{"compound": "ScPt₆Sn", "space_group": "P4/mmm, No. 123", "method": "Eliashberg theory (on r2SCAN's linear response, with PBEsol's spin-orbit correction)", "electronic heat capacity coefficient calculated with r2SCAN, after any correction for spin-orbit interaction [mJ/(mol K²)]": 11.24, "superconducting transition temperature from anisotropic Eliashberg theory in r2SCAN, including any correction for spin-orbit coupling [K]": 0.0, "electron-phonon coupling parameter λ_el-ph": 0.248, "T_c (iso. Eliashberg, r2SCAN, incl. any SOC correction) [K]": 0.0, "λ⟨ω²⟩ (r2SCAN, with any SOC correction) [meV²]": 40, "electron-phonon-coupling-weighted log-average phonon energy [meV]": 10.7}
{"compound": "Y₃FeO₆", "space_group": "Cmc2₁, No. 36", "method": "r2SCAN+U", "lattice vibrational free energy at 50 K [meV atom⁻¹]": 62, "lattice vibrational free energy at 100 K [meV atom⁻¹]": 61, "lattice vibrational free energy at 200 K [meV atom⁻¹]": 52, "lattice vibrational free energy at 298 K [meV atom⁻¹]": 36, "lattice vibrational free energy at 600 K [meV atom⁻¹]": -52, "lattice vibrational free energy at 1000 K [meV atom⁻¹]": -224}
{"compound": "Cs2RhVS4", "space_group": "Fddd", "method": "r2SCAN+rVV10", "effective electron mass in the a direction [m_e]": 12}
{"compound": "Sr₃Ir₄Ge₄", "space_group": "I4̄3m, No. 217", "system": "recoil-free γ-ray resonance absorption by iridium-193", "method": "r²SCAN", "Ir Mössbauer isomer shift with respect to iridium metal [mm/s]": -0.30}
{"compound": "ScZrRuPt", "space_group": "F4̄3m, No. 216", "system": "-1% biaxial strain in the (001) plane", "method": "HSE06", "average DOS within approximately ±0.2 eV of the Fermi level [states/eV per atom]": 0.553, "mean Fermi speed [10⁵ m/s]": 5.092, "E_strain [meV atom⁻¹]": -5.232, "mean in-plane stress σ_∥ (positive = tensile) [GPa]": 3.539}
{"compound": "Rb₃ReO₅(001) surface", "space_group": "P2₁, No. 4", "method": "r²SCAN", "surface energy per unit area [J/m2]": 0.24}
{"compound": "Zr₄O", "space_group": "R3̄, No. 148", "method": "r²SCAN", "remark": "metallic, and in good metals electrons carry most of the heat", "bulk modulus divided by modulus of rigidity": 2.11, "P-wave velocity V_P [km s⁻¹]": 5.61, "shear-wave speed c_s [km s⁻¹]": 3.02, "average elastic wave velocity v_m [km s⁻¹]": 3.37, "Debye temperature T_D [K]": 376, "minimal lattice thermal conductivity (k_min) [W m⁻¹ K⁻¹]": 0.91}
{"compound": "Pr₃Mn₄Sn₄", "space_group": "Immm, No. 71", "method": "r²SCAN", "total mag. moment w/o 4f contribution [μB per formula unit]": 0.00}
{"compound": "V2Co2Pt", "space_group": "P4/mbm", "method": "r²SCAN", "CIELAB lightness": 83, "CIELAB a*": -1, "b* (CIELAB color)": -2, "colour coordinate C* (CIELAB)": 2}
{"compound": "CdZn₂S₃", "space_group": "I4̄m2, No. 119", "system": "+1.5% biaxial strain in the (001) plane", "method": "vdW-DF-cx", "calculated E_g [eV]": 1.70}
{"compound": "amorphous Sb5Se95", "method": "r2SCAN+rVV10", "remark": "a learned potential made the glass; this method failed its lab check; its conductivities tend to be low", "AF thermal conductivity at 300 K [W m⁻¹ K⁻¹]": 0.128, "D_th at 300 K [mm²/s]": 0.101}
{"compound": "AuGaCr₄S₈", "space_group": "F4̄3m, No. 216", "method": "r2SCAN and PBEsol+U", "clamped-ion dielectric permittivity ε(∞)": 11.7, "ionic contribution to the dielectric constant": 2.42, "refractive index n": 3.42, "optical anisotropy Δn": 0.000, "R (below E_g)": 0.299, "clamped-ion polarisability [Å³ per formula unit]": 47.6}
{"compound": "WB₂", "space_group": "Pmmn, No. 59", "method": "PET-OMAD-S (machine-learned potential)", "bulk elastic modulus [GPa]": 291, "experiment": "WB2 (P63/mmc): bulk modulus = 349 GPa (powder, ultrasonic)"}
{"compound": "Pd₂Ga₃", "space_group": "P3̄m1, No. 164", "system": "on the lattice of Pd2Al3", "method": "PBEsol", "lowest optical-branch frequency at the BZ center (negative for an imaginary mode) [cm-1]": 102.0}
{"compound": "CsCo₂PaO₆", "space_group": "Cmcm, No. 63", "method": "r2SCAN+U", "average electron effective mass [m_e]": 15.00}
{"compound": "CsNaO", "space_group": "P4/nmm, No. 129", "method": "HSE06", "ρ_calc [g/cm^3]": 4.243, "average distance from each atom to its closest neighbor [Å]": 2.604, "lattice parameter a [Å]": 3.919, "unit cell dimension c [Å]": 8.759, "Cs-site bond distance averaged over the first neighbor shell [Å]": 3.079}